Calculated properties

Hf2SeS5 (Pm, no. 6) by r²SCAN -> electron band mass 0.21 m_e
Ga2YN3 (P3m1, no. 156) by PBEsol -> ΔH_f -0.76 eV/atom
ErOCl (R-3m, no. 166), temperature: 300 by r2SCAN+rVV10 -> highest directional κ_L at 300 K (r2SCAN+vdW) 20.0 W/m·K, isotopically pure average lattice thermal conductivity at 300 K (r2SCAN, BTE) 14.20 W/m·K, Λ_50 at 300 K (phonon BTE, r2SCAN) 46.5 nm
NaMn2AuAs2 (I4mm, no. 107) by HSE06 -> calculated minimum direct band gap 1.09 eV
LiGdIrH6 (F-43m) by r²SCAN -> D_calc 7.08 g/cc, energy of cohesion 3.52 eV/atom, D(E_F) 0.196 per eV per atom
double perovskite cesium sodium yttrium fluoride by PBEsol -> calculated bandgap energy 7.08 eV
AlBP2 (P3m1), -3% uniaxial strain along [1-100] by r²SCAN -> average volume per atom 15.6 Å³/atom
beta′-AuZn, (001) in-plane biaxial strain of -0.8% by CHGNet 0.3.0 (machine-learned potential) -> E_strain -0.018 meV per atom, mean in-plane stress (negative in compression) -0.012 GPa
barium iron molybdate (P6_3mc, no. 186) by r²SCAN -> average volume per atom 13.7 Å³/atom; vs expt.: Ba2FeMoO6 (Fm-3m): volume 13.13 Å³/atom (diffraction)
lead(II) oxide (P-42_1m, no. 113) by r2SCAN+rVV10 -> average volume per atom 18.7 Å³/atom; vs expt.: PbO (P4/nmm): volume 19.67 Å³/atom (182 K, diffraction)
LiFe4AlO8 (R3m, no. 160) by r²SCAN -> D_calc 4.51 g/cc, energy of cohesion 5.32 eV/atom
Tl2PbBr4 (Cc, no. 9) by r2SCAN+rVV10 -> ΔH_f -0.99 eV/atom
CsZnAuS2 (Cmme, no. 67) by r2SCAN+rVV10 -> D_calc 5.96 g/cc, signed distance to the hull of all other phases (positive above) -17 meV per atom, energy of cohesion 3.43 eV/atom
δ′-niobium nitride by PBE -> (ρλ)_ab 25.83 10⁻¹⁶ Ω m², ρ × λ parallel to the c axis 17.61 10⁻¹⁶ Ω m²
YPS(1 0 0) slab (Pnma, no. 62) by r²SCAN -> surface ionization potential 5.75 eV
NaTiTaS4 (P2/m, no. 10) by r²SCAN -> average volume per atom 20.4 Å³/atom
Hf3TiO8 (Amm2) by PBEsol (remark: doubtful) -> electron band mass 1.41 m_e
Ca3NSb (Pm-3m, no. 221), (111) in-plane biaxial strain of -2% by PET-OMAD-S (machine-learned potential) -> average κ_L at 300 K 6.529 W/m·K, phonon thermal conductivity perpendicular to the c-axis at 300 K 6.761 W/m·K, κ_L,c(300 K) 6.063 W/m·K, orientation-averaged phonon thermal conductivity at 300 K for isotopically pure material 6.643 W/m·K
SnZrSe4 (I-4, no. 82) by LDA -> average volume per atom 28.3 Å³/atom
YAlGe (Cmcm, no. 63) by PBE -> D_calc 5.09 g/cc, signed distance to the hull of all other phases (positive above) -33 meV per atom, energy of cohesion 4.46 eV/atom, D(E_F) 0.29 per eV per atom
PtRuAgAl (F-43m, no. 216) by PET-OMat-S (machine-learned potential) -> bulk modulus B_0 176 GPa
MoNb2N3 (P-6m2, no. 187) by r²SCAN -> bulk resistivity at room temperature 54.2 μΩ cm
Eu2Ga3Ge (P6/mmm, no. 191) by r²SCAN -> maximum local magnetic moment 6.84 Bohr magnetons, saturation magnetic polarisation J_s 1.17 T, Fermi-level spin polarization magnitude 54 %, E(lowest non-FM order) − E(FM) 4 meV per magnetic atom
Y3Ag2Ir (P-3m1, no. 164) by revTPSS (remark: doubtful: it includes the strain energy of another functional's geometry) -> ΔH_f -0.47 eV/atom